DFT results

Ga2ScN3 (I-4m2, tetragonal) | DFT (PBEsol) | crystallographic density D_x 5.096 g/cm^3 | mean NN distance 1.984 Å | unit-cell edge length a 3.265 Å | c-axis length 13.85 Å | average distance from the Sc site to its 4 nearest neighbors 2.063 Å
CsK3H4 (Pm-3m, cubic) | r2SCAN+D3(BJ) | calculated band gap 2.9 eV
ScPd3 (Pm-3m), on the lattice of YPd3 | DFT (PBEsol) | elastic stiffness coefficient c44 67.63 GPa | Poisson's ratio (Voigt–Reuss–Hill average) 0.293 | longitudinal wave velocity of the polycrystalline aggregate 4.419 km s⁻¹ | transverse elastic wave velocity in the polycrystal 2.389 km s⁻¹ | elastic Debye temperature θ_D 310.6 K
fluorite-type cobalt disilicide (Fm-3m, cubic), external pressure of 2 GPa | AM05 | volume 12 Å³/atom; vs lab value: CoSi2 (Fm-3m) at ambient pressure: volume 12.87 Å³/atom (diffraction)
Ge2H3ICl2 (P1, triclinic) | HSE06 hybrid DFT | calculated band gap 4.0 eV
FeCr3S6 (R3, rhombohedral) | r2SCAN meta-GGA | crystallographic density D_x 3.63 g/cm^3 | energy above the convex hull of competing phases 30 meV per atom | cohesive energy 4.18 eV/atom
InAs, doped with 10^18.6 cm⁻³ Zn, grown at 800 °C with anion share 0.5 and 10^−2.5 bar of hydrogen, annealed at 375 °C | VASP (PBEsol) (remark: in holes, at the solubility limit) | log10 of the maximum achievable doping in cm⁻³ 20.52
stannous fluoride (P42/mnm, tetragonal) | r2SCAN with independent particles and HSE06's gap, at 589 nm | birefringence Δn at 589 nm for a photon energy below the direct gap 0.030 | real part of the refractive index at 589 nm (provided the direct gap exceeds the photon energy) 1.96
InGaAsSb (R3m, rhombohedral), under biaxial strain of -1% in the (0001) plane | DFT-LDA | calculated band gap 0.0 eV
GeBiSbTe4 (R3m, rhombohedral), 2D sheet, 1-layer | DFT-LDA | energy of cleavage 0.3 J/m²
Mo3Cu (Pm-3m) | PET-OMAD-S (machine-learned potential) (remark: without LO-TO splitting) | maximum zone-center phonon frequency (no LO-TO splitting) 251 1/cm
Cs2CuAuI6 (I4/mmm, tetragonal) | r2SCAN+rVV10 | heat of formation -0.8 eV/atom